DFT results

Compound	Space group	Case	Method	Remark	Result	measured
FeNi6Ge	P4/mmm	-	SCAN	-	near-Fermi-level density of states (DOS, window half-width ≈ 0.2 eV) 0.558 states/eV per atom; spin polarisation near the Fermi level -51.53 %; maximum site-projected spin moment 3.207 μ_B	-
Co2FeSi	Fm-3m	+3% uniaxial strain along [111], other dimensions held	MGGAC	-	near-Fermi-level density of states (DOS, window half-width ≈ 0.2 eV) 0.154 states/eV per atom; mean magnitude of the group velocity on the Fermi surface 9.910 10⁵ m/s; spin polarisation near the Fermi level 84.79 %; maximum site-projected spin moment 3.145 μ_B	unstrained Co2FeSi (L2_1 full Heusler, Fm-3m): ordered moment = 2.6 μB (for Fe, 300 K, XMCD at L2)
V<sub>3</sub>Ti	Cmcm, No. 63	(001) surface plane, 8.4-Å-thick slab	r2SCAN+rVV10	-	near-Fermi-level density of states (DOS, window half-width ≈ 0.2 eV) 1.403 states/eV per atom	-
ScInC	R-3m	-	WC	doubtful: the cells may differ in a second way, such as a distortion that only some of them made, so their differences needn't come from the stated change	near-Fermi-level density of states (DOS, window half-width ≈ 0.2 eV) 0.315 states/eV per atom	-